{"compound": "orthorhombic Au4Nb3TaLa2", "space_group": "C222", "method": "DFT-HSE06", "volume [Å³/atom]": 22}
{"compound": "V5Co", "space_group": "Cmmm", "system": "-0.75% biaxial strain in the (001) plane", "method": "DFT-PBEsol", "volume [Å³/atom]": 12}
{"compound": "CsRu(PO4)2", "space_group": "R-3", "method": "DFT-r2SCAN", "volume [Å³/atom]": 15}
{"compound": "orthorhombic V4CoTiHf2Ge4", "space_group": "Amm2", "method": "r2SCAN+rVV10", "volume [Å³/atom]": 15}
{"compound": "HP-bismuth(III) oxide", "space_group": "P31c", "method": "DFT-r2SCAN", "volume [Å³/atom]": 16, "observed": "Bi2O3 (P-421c): volume 16.88 Å³/atom (diffraction)"}
{"compound": "monoclinic Sr2Ba2AsSe2I", "space_group": "P2/m", "method": "B3LYP", "volume [Å³/atom]": 38}
{"compound": "hexagonal AuCs3Po", "space_group": "P63/m", "method": "r2SCAN+rVV10", "volume [Å³/atom]": 48}
{"compound": "orthorhombic SnAuYS3", "space_group": "Cmcm", "system": "(001)-plane biaxial strain: -0.75%", "method": "DFT-r2SCAN", "volume [Å³/atom]": 24}
{"compound": "Cd3S2Se", "space_group": "Cmc21", "method": "r2SCAN-L", "volume [Å³/atom]": 27}
{"compound": "Ga4As3N", "space_group": "Pm-3m", "method": "DFT-r2SCAN", "volume [Å³/atom]": 17}
{"compound": "orthorhombic AgCuPd3Sb", "space_group": "Pmma", "system": "2/2 superlattice", "method": "DFT-r2SCAN", "volume [Å³/atom]": 16}
{"compound": "wurtzite CdTe", "space_group": "P63mc", "method": "HSE06+D3", "volume [Å³/atom]": 34, "observed": "CdTe (F-43m): volume 34.01 Å³/atom (diffraction)"}
{"compound": "triclinic Zn5MgBa2", "space_group": "P1", "method": "DFT-r2SCAN", "volume [Å³/atom]": 25}
{"compound": "AgCuS", "space_group": "Ima2", "method": "vdW-DF-cx", "volume [Å³/atom]": 19, "observed": "AgCuS (Pmc21): volume 17.58 Å³/atom (13 K, diffraction)"}
{"compound": "chalcopyrite zinc silicon nitride", "system": "(110)-plane biaxial strain: -2%", "method": "HISS", "volume [Å³/atom]": 10}
{"compound": "monoclinic HoLa2Tl3Se6", "space_group": "C2/m", "method": "r2SCAN+rVV10", "volume [Å³/atom]": 30}
{"compound": "La2ScPt3Sn4", "space_group": "P-4m2", "method": "DFT-r2SCAN", "volume [Å³/atom]": 24}
{"compound": "orthorhombic Ga2Nb3Ti", "space_group": "Cmmm", "method": "DFT-r2SCAN", "volume [Å³/atom]": 17}
{"compound": "TaV3Si2C2", "space_group": "P3m1", "method": "HISS", "volume [Å³/atom]": 11}
{"compound": "orthorhombic B3AlP3As", "space_group": "Pmm2", "method": "DFT-r2SCAN", "volume [Å³/atom]": 14}
{"compound": "rhombohedral Al4Zn", "space_group": "R-3m", "method": "DFT-r2SCAN", "volume [Å³/atom]": 16}
{"compound": "tetragonal LiAu3Y4", "space_group": "P4/mmm", "system": "(001)-plane biaxial strain: +2.4%", "method": "vdW-DF-C09", "volume [Å³/atom]": 23}
{"compound": "KBiIrO6", "space_group": "P312", "method": "DFT-r2SCAN", "volume [Å³/atom]": 17}
{"compound": "monoclinic In8Al2P8BiSb", "space_group": "Pm", "system": "(010)-plane biaxial strain: -2%", "method": "vdW-DF2", "volume [Å³/atom]": 29}
{"compound": "orthorhombic Pb2CdMgO4", "space_group": "Pmm2", "method": "HSE06+D3", "remark": "doubtful: it relaxed to a cell whose proportions differ from the given one's by over 8%", "volume [Å³/atom]": 19}
{"compound": "orthorhombic Ca5Ge2P6", "space_group": "Pbam", "method": "DFT-r2SCAN", "volume [Å³/atom]": 22}
{"compound": "EuGa2O4", "space_group": "Ama2", "method": "DFT-r2SCAN", "volume [Å³/atom]": 14}
{"compound": "monoclinic AuNaTe2", "space_group": "C2/m", "method": "DFT-PBEsol", "volume [Å³/atom]": 31}
{"compound": "rhombohedral NiPd", "space_group": "R-3m", "method": "DFT-PBEsol", "volume [Å³/atom]": 13}
{"compound": "triclinic Rb3GeO3NH2", "space_group": "P-1", "method": "DFT-r2SCAN", "volume [Å³/atom]": 17}
{"compound": "tetragonal In2ZnGeN4", "space_group": "I-42m", "method": "MACE-MPA-0+D3(BJ) (machine-learned potential)", "volume [Å³/atom]": 13}
{"compound": "tetragonal Np2KCs2S7", "space_group": "I4/mmm", "method": "r2SCAN+rVV10", "volume [Å³/atom]": 30}